Calculations on BaSi6N8 in Imm2 with an optimally tuned hybrid with spin-orbit coupling yield a calculated bandgap energy of 5.20 eV.
Calculations on Hf3Nb deposited on a-SiO2 with r²SCAN (remark: a learned potential made the glass) yield an effective gate work function φ_m,eff of 3.74 eV, a separated-electrode WF of 3.52 eV and an unrelaxed interfacial separation energy per unit area of 2.90 J/m2.
Calculations on Ba5Sr2Mg in Pmc21, #26 with r²SCAN yield an interstitial electron count per f.u. of 0.09.
Calculations on Ce2Ac2O7 in Fd-3m, #227 with r2SCAN shifted to the HSE06 gap yield a threshold energy for direct absorption of 10 per micrometer of 4.41 eV, a 589 nm absorption coefficient due to k-conserving transitions of 0.00 per μm and a maximum theoretical PV efficiency for a 0.5-micrometer-thick absorber (direct absorption only) of 0.0 %.
Calculations on CaMn5Br12 in C2/m, #12 with r2SCAN+U+rVV10 yield a formation energy from the elements of -1.43 eV atom⁻¹.
Calculations on HfTaN3 in Pnma, #62 with r²SCAN yield a conduction-band effective mass of 0.89 m_e.
With r²SCAN, we obtain for GaCrRhO6 in P42nm a DOS at the Fermi level of 0.28 per eV per atom.
With Boltzmann equation in r2SCAN, we obtain for orthorhombic WO2 in Pnma (temperature: 300) an avg. lattice thermal conductivity (LTC) at 300 K with the r2SCAN meta-GGA of 26.3 W/m·K, a lattice contribution to the thermal conductivity along the least conducting axis at 300 K, calculated by solving the BTE with the r²SCAN functional of 20.85 W/m·K, a κ_L,max/κ_L,min at 300 K (r2SCAN, BTE) of 1.48, a mean fractional phonon linewidth at T = 300 K from r²SCAN Boltzmann transport calculations of 0.50 % and a wave-like tunneling fraction of the lattice thermal conductivity at 300 K from the Boltzmann transport equation with r2SCAN of 0.87 %.
With r²SCAN, we obtain for GdInF6 in Fm-3m, #225 an electron DOS effective mass of 0.83 m_e, an effective DOS N_c (T = 300 K) of 1.9e+19 cm^-3, a separation between the lowest conduction band and the next one of the same spin of 2.29 eV, a ΔE from CBM to opposite-spin CBM of 0.12 eV, a m_h of 2.7 m_e and a valence-band density-of-states effective mass of 11 m_e.
With PBEsol, we obtain for NaICl2 in P63/mmc an average high-frequency dielectric constant of 3.296 and a long-wavelength refractive index n_∞ averaged over polarisation directions of 1.816.
Calculations on a (111)-oriented surface of TiO2-II with r²SCAN yield a VBM depth below vacuum of 7.54 eV. In the lab, TiO2 (phase not stated) shows a surface ionisation energy of 7.3 eV.
With r²SCAN, we obtain for Ce2CdO2Se2 in P42/nmc, #137 a volume per atom of 21.6 Å3/atom. In the lab, it shows a volume of 21.54 Å³/atom (293 K, diffraction).
With PBEsol, we obtain for Sn4O2F2IBr in Cmm2 an average high-frequency dielectric constant of 6.967 and a long-wavelength refractive index n_∞ averaged over polarisation directions of 2.639.
With r2SCAN+rVV10, we obtain for Cs2SbH in Pnma, #62 a calculated E_g^dir (with SOC) of 1.31 eV.
With r²SCAN, we obtain for CaNi2As2 in I4/mmm, #139 a bulk resistivity times mean free path along the axis where the product is largest of 14.4 ×10⁻¹⁶ Ω m².
With r²SCAN, we obtain for Pd2P2O7 in C2/c an ε_static (polaron model input) of 6.3.
With r2SCAN+U+rVV10, we obtain for MnSb2H4F16 in P-1 a saturation magnetic polarisation J_s of 0.22 T.
With r²SCAN, we obtain for ScAuGe in P63mc, #186 a C11 of 196 GPa, a C12 of 119 GPa, a C13 of 59.7 GPa, a C33 of 161 GPa and a C44 of 58.8 GPa.
Calculations on Sr3InN in C2/m, #12 with r2SCAN+rVV10 yield an interstitial electron count per f.u. of 0.13.
With HSE06, we obtain for Pd2SbTe3 in P-3m1, #164 a volume per atom of 24.2 Å3/atom.
Calculations on perovskite KTaO3 ([110], [001] shear strain component = +1.2%) with AM05 yield a calculated lowest direct bandgap of 2.659 eV. As measured, unstrained KTaO3 (Pm-3m) has a smallest direct gap of 4.35 eV (single crystal, spectroscopic ellipsometry).
With r²SCAN, we obtain for AgAlSe2 in P3m1, #156 a specific heat capacity at constant volume c_V (T = 298 K) of 0.321 J/g·K.
Calculations on Ni5Pb in Cmmm (on the lattice of Ni5Ge) with PBEsol yield a lowest zone-center optical phonon frequency (negative if imaginary) of 143.1 cm^-1.
Calculations on K2Mg(CO3)2 in R-3m, #166 with revTPSS yield a polycrystalline shear modulus G of 26.4 GPa, a tensile modulus (isotropic) of 67.6 GPa, a Poisson's ratio of a randomly oriented polycrystal of 0.281, an elastic tensor component C11 of 158 GPa, an elastic tensor component C12 of 47.7 GPa and an elastic tensor component C13 of 21.5 GPa.
With r²SCAN, we obtain for the (01-14) surface of BaSr3Be4Si4 in P-3m1 a vacuum work function of 3.11 eV.
Calculations on PdCu6Ge2 in Immm with r²SCAN yield a shortest Cu–Cu distance of 2.40 Å, a Cu–Ge nearest-neighbor distance of 2.42 Å and a Pd–Cu nearest-neighbor distance of 2.58 Å.
With r²SCAN, we obtain for ThP2 in Pnma, #62 a DOS at the Fermi level of 0.11 per eV per atom.
Calculations on C18H10Cl2N2O4 in P21/c, #14 (at a pressure of 6 GPa) with PET-OMAD-S+D3(BJ) (machine-learned potential) yield a volume per atom of 8.1 Å3/atom. Experiment gives C18H10Cl2N2O4 (P21/c) at ambient pressure a volume of 10.73 Å³/atom (305 K, diffraction).
Calculations on a Pd-on-Au substitution (site 1 of 3) in La2Au4Al3Si in P-4m2, #115 (1 of 16 replaced) with r²SCAN yield a density of states within about 0.4 eV of the Fermi energy of 0.471 states/eV per atom.
With r²SCAN, we obtain for Zr6OS in R-3, #148 a volume per atom of 19.9 Å3/atom.
Calculations on CePaTi2O8 in I-4 with r²SCAN yield an energy above the ground-state hull of 53 meV per atom, a cohesive energy (E_coh) of 7.13 eV atom⁻¹, a theoretical density of 6.57 g/cm³ and a DFT+SOC formation energy of -3.603 eV atom⁻¹.
With HSE06 + spin-orbit coupling, we obtain for hole-type charge carriers in Li3Ba2NbN4 in C2/c, #15 a peak τ-scaled power factor σS²/τ at 300 K of 21 ×10¹⁰ W/(m K² s).